Within r²SCAN, LaZn₂Al₂ (space group I4/mmm) is found to have an imaginary part of the interband dielectric function at 3 eV of 17 and an imaginary part of the interband dielectric function at 5 eV of 8.7.
Rb₃CdBr₅ (space group I4/mcm) was studied in r2SCAN+rVV10, where its DOS effective mass m_d* of the conduction band equals 0.45 m₀, its electron effective density of states (Nc) at room temperature equals 7.7e+18 cm^-3, its splitting between the lowest and second-lowest conduction bands equals 1.02 eV, its m_h* equals 4.9 m₀, its density of states effective mass of holes equals 3.6 m₀ and its effective valence band density of states (300 K) equals 1.7e+20 cm^-3.
B₂AsP (space group P4̄m2) was studied in G0W0@r2SCAN, where its p-type Fermi surface complexity factor N_v*K* from G0W0 equals 1.1, its m_h* (G0W0, lightest direction) equals 0.36 m₀, its G₀W₀ quasiparticle hole mass in the direction of largest mass equals 0.40 m₀, its assured N_v*K* for holes from single-shot GW equals 1.1 and its assured hole density-of-states effective mass (G0W0) equals 0.41 m₀.
Within r²SCAN, LaRh₂Al₁₀ (space group Cmcm) is found to have a 5d-projected electron count per La site in the occupied bands of 2.6, a normalized first moment of the occupied La 5d projected density of states about E_F of -3.02 eV, a 4f-projected electron count per La site in the occupied bands of 0.2, a normalized first moment of the occupied La 4f projected density of states about E_F of -1.95 eV, a 4d-projected electron count per Rh site in the occupied bands of 8.5 and a normalized first moment of the occupied Rh 4d projected density of states about E_F of -3.72 eV.
A vacancy on the C sublattice in C₃H₄BN₂Cl₃ (space group P1̄) (chemical potentials from equilibrium with the compound's decomposition products, position 2i, (x, y, z) = (0.3, 0.74, 0.8)) was studied in r2SCAN+rVV10 with HSE06 band edges, where its ΔH_f (E_F = E_VBM + E_g/2) equals 1.30 eV.
Within r²SCAN, Pd₈SbSe₂ (space group C2/m) is found to have a ⟨V_Bader⟩(Pd) of 15.9 Å3, a ⟨V_Bader⟩(Sb) of 16.8 Å3 and a ⟨V_Bader⟩(Se) of 17.9 Å3.
strontium dichloride (SrCl₂) (space group P4₂/mnm) was studied in MACE-MPA-0 (machine-learned potential), where its average volume per atom equals 35 A^3/atom. Experiment gives SrCl2 (Fm-3m) a volume of 28.23 Å³/atom (diffraction).
InNbO₃ (space group P1̄) was studied in r²SCAN, where its formation energy per atom equals -2.3 eV atom⁻¹.
Within r2SCAN + SOC, conduction-band electrons in Sr₂WN₃ (space group P1̄) (remark: The undoped crystal's own electrons and holes change the coefficient by 10 μV/K or more up to 10¹⁸ per cm³ at 900 K, and the second set's often at heavier doping and lower temperature too. Those values hang on the gap, and on giving electrons and holes the same relaxation time. r2SCAN usually makes a gap too narrow. HSE06 gives these bands a gap of 1.71 eV) is found to have a Seebeck coefficient S at room temperature and doping concentration 1e+18 cm⁻³ of -520 uV/K, a Seebeck coefficient S at room temperature and doping concentration 1e+19 cm⁻³ of -324 uV/K, a Seebeck coefficient S at room temperature and doping concentration 1e+20 cm⁻³ of -145 uV/K and a Seebeck coefficient S at room temperature and doping concentration 1e+21 cm⁻³ of -37 uV/K.
Within r2SCAN+rVV10, NbMoSeTe₃ (space group P3m1) ((0001) plane strained biaxially by +1.5%) is found to have a strain perpendicular to the (0001) plane of -0.771 %.
ditantalum silicide (Ta₂Si) (space group I4/mcm) was studied in r2SCAN+D3(BJ)+SOC, where its density of electronic states g(E) within roughly 0.4 eV on either side of the Fermi level equals 0.489 states/eV per atom.
Ba3Pd2P2 (space group Immm) was studied in r2SCAN+rVV10, where its bulk elastic modulus equals 48 GPa.
CaAg₄P₂ (space group Cmmm) ((001) in-plane biaxial strain of +1.6%, no out-of-plane cell relaxation) was studied in PBEsol, where its density of electronic states g(E) within roughly 0.2 eV on either side of the Fermi level equals 0.255 states/eV per atom, its E_strained − E_unstrained equals 5.987 meV atom⁻¹ and its ⟨σ_∥⟩ (tension positive) equals 3.232 GPa.
Sr8AuGa2 (space group Cm) was studied in r²SCAN, where its orbital-resolved DOS at E_F for Sr 4d (eV⁻¹ per Sr atom) equals 0.49, its orbital-resolved DOS at E_F for Au 5d (eV⁻¹ per Au atom) equals 0.023, its orbital-resolved DOS at E_F for Ga 4s (eV⁻¹ per Ga atom) equals 0.017 and its orbital-resolved DOS at E_F for Ga 4p (eV⁻¹ per Ga atom) equals 0.83.
RuPd₂Pt (space group P4mm) was studied in r²SCAN, where its average volume per atom equals 15 A^3/atom.
triiron silicide (Fe₃Si) (space group P4/mmm) was studied in r²SCAN, where its d_NN(Fe–Si) equals 2.44 angstrom and its nearest-neighbour Fe–Fe distance equals 2.47 angstrom.